With r2SCAN, we obtain for CuLaO₆RuSr [Pc] a minimum copper–oxygen bond distance d_min of 1.94 angstrom, a minimum ruthenium–oxygen bond distance d_min of 1.95 angstrom, a minimum lanthanum–oxygen bond distance d_min of 2.43 angstrom and a minimum strontium–oxygen bond distance d_min of 2.51 angstrom.
Calculations on AgCaF₆Sc [P4₂nm] with HSE06 yield a calculated minimum direct band gap of 5.34 eV and a bandgap calculated with spin–orbit coupling (SOC) of 5.07 eV.
With r2SCAN, we obtain for CsRbLi2Sn2S4 [Cm] an atomic volume of 28.4 Å3/atom.
With r2SCAN, we obtain for AlRu₂Si [P4/mmm] a N_4d(E_F) of Ru in states/(eV·Ru atom) of 0.67, a N_3p(E_F) of Al in states/(eV·Al atom) of 0.098 and a N_3p(E_F) of Si in states/(eV·Si atom) of 0.098.
With r2SCAN, we obtain for O₆Sr₃Te [P2₁/c] (temperature: 300) a largest eigenvalue of κ_lat (r2SCAN, phonon BTE, T = 300 K) of 2.35 W m⁻¹ K⁻¹, an isotropic average of the lattice thermal conductivity tensor at 300 K without isotopic disorder (phonon Boltzmann equation, r2SCAN meta-GGA) of 2.10 W m⁻¹ K⁻¹, a four-phonon contribution to the total scattering rate of heat-carrying phonons at 300 K (BTE, r2SCAN) of 16.4 %, a phonon MFP at 50% of cumulative κ_L at 300 K from the Boltzmann transport equation with r2SCAN of 19.4 nm, a r2SCAN-BTE κ_l ∥ a at 300 K of 1.95 W m⁻¹ K⁻¹ and a b-axis lattice thermal conductivity at 300 K from the Boltzmann transport equation with r2SCAN of 2.01 W m⁻¹ K⁻¹.
With r2SCAN+U, we obtain for CaO₆V₂Y [Pc] a mean Bader atomic volume of calcium of 11.0 Å^3, a mean Bader atomic volume of yttrium of 12.1 Å^3, a mean Bader atomic volume of vanadium of 7.2 Å^3 and a mean Bader atomic volume of oxygen of 12.1 Å^3.
Calculations on O₂V [Pca2₁] with r2SCAN+U yield a compression modulus of 234 GPa. When O2V (monoclinic M1, P21/c) is measured, the bulk modulus is 194 GPa (single crystal, 300 K, single-crystal XRD equation of state).
With HSE06, we obtain for 2H-AgAlO₂ ((11-20) biaxial strain, ε = -0.75%) a calculated lowest direct bandgap of 4.203 eV.
Calculations on ilmenite-type ZnGeO3 [R-3] with PBEsol with ACBN0's U's yield a ⟨U_p⟩ (ACBN0, most electronegative anion) of 5.6 eV.
Calculations on AgBr₅Cs₂Sn [Cmc2₁] with r2SCAN+rVV10 yield a minimum silver–bromine bond distance d_min of 2.62 angstrom, a minimum tin–bromine bond distance d_min of 2.78 angstrom and a minimum cesium–bromine bond distance d_min of 3.47 angstrom.
With r2SCAN, we obtain for CaSn(BO3)2 [R-3] a r2SCAN-BTE κ_l ∥ a at 300 K of 12.92 W m⁻¹ K⁻¹, a b-axis lattice thermal conductivity at 300 K from the Boltzmann transport equation with r2SCAN of 12.92 W m⁻¹ K⁻¹, a c-axis κ_lat at 300 K from first-principles Boltzmann transport (r²SCAN) of 7.66 W m⁻¹ K⁻¹, a phonon MFP at 50% of cumulative κ_L at 300 K from the Boltzmann transport equation with r2SCAN of 54.1 nm, an isotropic average of the lattice thermal conductivity tensor at 300 K without isotopic disorder (phonon Boltzmann equation, r2SCAN meta-GGA) of 11.48 W m⁻¹ K⁻¹ and a four-phonon contribution to the total scattering rate of heat-carrying phonons at 300 K (BTE, r2SCAN) of 4.1 %.
Calculations on Zr2WTiSi4 [Pm] with PBEsol yield a lowest Γ-point phonon frequency excluding acoustic modes (imaginary reported as negative) of 112.2 1/cm.